{"formula": "half-Heusler YNiSb", "xc": "DFT-PBEsol", "remark": "doubtful", "average ε_∞": 18.26, "κ_l,avg (300 K) [W/(m·K)]": 9.596, "isotopically pure lattice thermal conductivity κ_pure at 300 K, averaged over x, y and z [W/(m·K)]": 9.860, "long-wavelength refractive index n_∞ averaged over polarisation directions": 4.273, "measured": "thermal conductivity = 2.3 W/(m K) (300 K, lattice part)"}
{"formula": "ZnGeN2", "sg": "R-3m", "xc": "RPBE", "remark": "doubtful", "average ε_∞": 9.264, "long-wavelength refractive index n_∞ averaged over polarisation directions": 3.044, "measured": "ZnGeN2 (alloy, P63mc): refractive index = 2.35 (film, at 632.8 nm, rutile prism coupling)"}
{"formula": "Al2AsSb", "sg": "P-4m2", "xc": "DFT-PBEsol", "remark": "doubtful", "average ε_∞": 11.30, "κ_l,avg (300 K) [W/(m·K)]": 35.74, "κ_ph(300 K) perpendicular to the c axis [W/(m·K)]": 37.72, "c-axis κ_lat at 300 K [W/(m·K)]": 31.77, "isotopically pure lattice thermal conductivity κ_pure at 300 K, averaged over x, y and z [W/(m·K)]": 36.33, "long-wavelength refractive index n_∞ averaged over polarisation directions": 3.362}
{"formula": "cubic CdTe", "case": "at 6 GPa", "xc": "DFT-PBEsol", "remark": "doubtful", "average ε_∞": 8.776, "long-wavelength refractive index n_∞ averaged over polarisation directions": 2.962, "measured": "CdTe (F-43m) at ambient pressure: refractive index = 2.69 (at 5000 nm); CdTe (sphalerite, F-43m) at ambient pressure: electronic permittivity = 7.19"}
{"formula": "fluorite TiO2", "sg": "Fm-3m", "xc": "DFT-PBEsol", "average ε_∞": 10.03, "long-wavelength refractive index n_∞ averaged over polarisation directions": 3.167, "extraordinary minus ordinary refractive index": 0.000, "measured": "TiO2 (phase not stated): refractive index = 2.5 (white pigment); TiO2 (rutile, P42/mnm): electronic permittivity = 7.37 (weighted mean over directions), size of the birefringence = 0.287 (visible)"}
{"formula": "chalcopyrite ZnGeP2", "sg": "I-42d", "xc": "DFT-PBE", "remark": "doubtful", "average ε_∞": 12.19, "long-wavelength refractive index n_∞ averaged over polarisation directions": 3.492, "measured": "electronic permittivity = 10.07 (chalcopyrite), refractive index = 3.14 (at 2300 nm)"}
{"formula": "InGaBN3", "sg": "Imm2", "xc": "DFT-PBEsol", "remark": "doubtful", "average ε_∞": 7.083, "long-wavelength refractive index n_∞ averaged over polarisation directions": 2.661}
{"formula": "KCaCO3F", "sg": "P-6m2", "case": "-2.4% biaxial strain in the (0001) plane", "xc": "PBE+D3", "average ε_∞": 2.467, "long-wavelength refractive index n_∞ averaged over polarisation directions": 1.571, "extraordinary minus ordinary refractive index": -0.133}